According to r²SCAN, La6AuGa (#139) has a La 5d projected DOS at the Fermi level (states/eV per La atom) of 0.93, a La 4f projected DOS at the Fermi level (states/eV per La atom) of 0.11, an Au 5d projected DOS at the Fermi level (states/eV per Au atom) of 0.14, a Ga 4s projected DOS at the Fermi level (states/eV per Ga atom) of 0.035 and a Ga 4p projected DOS at the Fermi level (states/eV per Ga atom) of 0.51.
At the r²SCAN with HSE06 band edges level, the WSi2/Si(111) metal-semiconductor junction, with As segregation (remark: this method failed its lab check) shows a barrier height ΦBn of 0.46 eV and a barrier height ΦBp of 0.66 eV.
At the HSE level, Ta3SBr7 (#8) shows a calculated min. direct gap of 1.60 eV, a calculated Eg (with SOC) of 1.58 eV and a calculated lowest direct energy gap with spin–orbit effects of 1.60 eV.
At the HSE06 with spin–orbit coupling level, conduction electrons in BaCu2GeSeS3 (#1) shows a S at carrier concentration 1e+18 cm⁻³ and T = 600 K of -476 μV/K, a S at carrier concentration 1e+19 cm⁻³ and T = 600 K of -281 μV/K and a S at carrier concentration 1e+20 cm⁻³ and T = 600 K of -112 μV/K.
According to r²SCAN, BaAg2Bi2O6 (C2/m) has a shortest Ag–O bond length of 2.05 Å, a shortest Bi–O bond length of 2.18 Å and a shortest Ba–O bond length of 2.66 Å.
According to r²SCAN+rVV10, a neutral carbon-site vacancy in C2H6BaN8O4 (#15) (C-rich limit) has a Δμ_tot of 0.0 Bohr magnetons.
At the r²SCAN level, Ti2MnPdPt2Al2 (#115) shows an electric field gradient (EFG) Vzz at aluminum nuclei of -0.37 ×10²¹ V/m², an EFG asymmetry parameter η at the Al site of 0.76, an Al quadrupolar coupling constant CQ (absolute value) of 1.29 MHz and a highest pure quadrupole resonance frequency of aluminum of 0.356 MHz.
According to r²SCAN, Ce2N2Te (#139) has a hole effective mass mh* in the (001) plane of 0.45 mₑ and a hole eff. mass (c direction) of 1.4 mₑ.
According to r²SCAN, TiCoNiSi (F-43m) has a crystallographic density Dx of 6.80 g/cm^3.
At the r²SCAN+rVV10 level, Zr4Te5Se (#12) shows an avg. Bader charge (Zr) of 1.63 e, an avg. Bader charge (Te) of -0.95 e and an avg. Bader charge (Se) of -1.73 e.
According to r²SCAN, La7Co2Ga2 (Cmmm) has a DOS at the Fermi level of 0.84 per eV per atom.
At the HSE level, LaAcNi2Sb2 (#164) shows a calculated band gap of 0.00 eV.
At the r²SCAN level, polar lithium osmate shows a magnitude of the Os spin magnetic moment with spin-orbit coupling of 0.97 Bohr magnetons.
According to HSE06 with spin–orbit coupling, hole carriers in Bi3InTa4O16 (#1) has a maximum power factor divided by relaxation time at 300 K of 8.1 ×10¹⁰ W/(m K² s), a maximum power factor divided by relaxation time at 600 K of 9.9 ×10¹⁰ W/(m K² s) and a maximum power factor divided by relaxation time at 900 K of 8.8 ×10¹⁰ W/(m K² s).
At the optPBE-vdW level, C2N2S (#64) shows a mean atomic volume of 20.0 Å³/atom. As measured, C2N2S (Pbca) has a volume of 18.88 Å³/atom (diffraction).
At the r²SCAN level, Hf3IrGa3 (#63) shows a real permittivity ε′ at 633 nm of -2.2 and an ε2 at 633 nm of 19.
According to r²SCAN, LuAg4 (#87) has an electric field gradient (EFG) Vzz at lutetium nuclei of -6.58 ×10²¹ V/m², an EFG asymmetry parameter η at the Lu site of 0.00, a Lu quadrupolar coupling constant CQ (absolute value) of 556 MHz, a highest pure quadrupole resonance frequency of lutetium of 119 MHz, an electric field gradient (EFG) Vzz at silver nuclei of -4.59 ×10²¹ V/m² and an EFG asymmetry parameter η at the Ag site of 0.50.
At the r²SCAN level, Pt substituting for Ir in TiIrCoAl (F-43m) (1 in 8) shows an electronic density of states near the Fermi level (within about 0.4 eV) of 0.304 states/eV per atom, a spin polarization near the Fermi level of 96.96 %, a net spin magnetization integrated over the cell of 9 Bohr magnetons and a largest on-site spin moment of 1.355 Bohr magnetons.
According to RPA+ on HSE06's orbitals, Ru migration by the interstitial mechanism in ZnS (zinc-blende, charge +2) (remark: If the spin changes on the way, to 2 unpaired electrons, the barrier in r2SCAN in the smaller cell could be as low as 1.80 eV; If the spin changes on the way, to 4 unpaired electrons, the barrier in r2SCAN could be as low as 1.71 eV; If the spin changes on the way, to 4 unpaired electrons, the barrier in HSE06 could be as low as 1.87 eV; this method missed its lab check) has an Em (3D) of 2.58 eV.
According to PBE0, an oxygen–hafnium divacancy in hafnium(IV) silicate (#141) (remark: the host may rearrange around v_Hf–v_O(+2)) has a complex binding energy (energy cost of separating the pair) for (V_Hf-V_O)^2+ from V_Hf^0 + V_O^2+ of 1.83 eV.
At the r²SCAN+rVV10 with HSE06 band edges level, an orthorhombic Te2SO7(010)/trigonal BaMg2Sb2(10-11) junction shows a VBO (Te2SO7 − BaMg2Sb2) of -4.48 eV and a CBO (Te2SO7 − BaMg2Sb2) of -0.822 eV.
At the HSE level, an argon interstitial defect in o-hafnium(IV) oxide (#29) (remark: further charges may be stable) shows a (4+/3+) charge transition level above the VBM of 0.44 eV, a (4+/3+) charge transition level below the CBM of 5.64 eV, a (3+/2+) charge transition level above the VBM of 0.85 eV, a (3+/2+) charge transition level below the CBM of 5.24 eV, a (2+/0) charge transition level above the VBM of 1.44 eV and a (2+/0) charge transition level below the CBM of 4.65 eV.
According to r²SCAN, Cs3AcF7 (#8) has a calculated min. direct gap of 0.48 eV and a calculated Eg (with SOC) of 0.35 eV.
According to r²SCAN and r²SCAN+rVV10, MgTe (R3m) has a frequency of the highest polar LO mode of 292 cm-1. In the lab, MgTe (phase not stated) shows a zone-centre LO phonon of 292 cm⁻¹ (300 K, Raman spectroscopy).
According to r²SCAN, NdNiGa (Pnma) has a λ of 0.52, a share of the total EPC constant due to the three lowest-frequency phonon branches of 22 %, a Tc (superconducting, no 4f moments) of 1.1 K, a Tc (anisotropic gap, no 4f moments) of 1.1 K, a Tc (McMillan, no 4f moments) of 1.2 K and an Allen–Dynes Tc neglecting 4f magnetic moments of 1.2 K.
According to r²SCAN+rVV10, Ca4GeSe5 (I4) has a mean phonon frequency ⟨ω⟩ for Ca atoms of 178 cm-1, a mean phonon frequency ⟨ω⟩ for Ge atoms of 101 cm-1 and a mean phonon frequency ⟨ω⟩ for Se atoms of 126 cm-1.
At the HSE06 with spin–orbit coupling level, Sr3In4Pb (Cmcm) shows a conductivity-to-relaxation-time ratio (undoped, c direction, 300 K) of 33 ×10¹⁸ per Ω m s, a conductivity-to-relaxation-time ratio (undoped, c direction, 600 K) of 35 ×10¹⁸ per Ω m s and a conductivity-to-relaxation-time ratio (undoped, c direction, 900 K) of 39 ×10¹⁸ per Ω m s.
According to PET-OMAD-S (machine-learned potential), RbAgC2 (#131) has a bulk modulus B0 of 26 GPa.
According to r²SCAN, a magnesium interstitial defect in HfZr2N4 (#63) has a change in cell volume induced by one extra magnesium atom of 11.4 Å³ and a change in total magnetic moment of the cell on adding one Mg atom of 0.00 Bohr magnetons.
At the r²SCAN level, W3B2 (#65) shows a calculated band gap of 0.00 eV.
According to r²SCAN, Y2Pd4SnSi3 (#38) (keeping the Y2Mn4SnSi3 lattice) has a lowest ω_opt(Γ) (< 0 if imaginary) of 73.96 cm-1.
At the r²SCAN+rVV10 shifted to the HSE06 gap level, ZnInAlTe2Se2 (#1) shows a calculated absorption threshold measured from the band-gap energy of 0.15 eV, a direct optical absorption onset E_onset at 10 μm⁻¹ of 2.82 eV, a 589 nm absorption coefficient due to k-conserving transitions of 0.00 per μm and a theoretical maximum power conversion efficiency of a 0.5 μm thick solar cell from direct absorption of 16.9 %.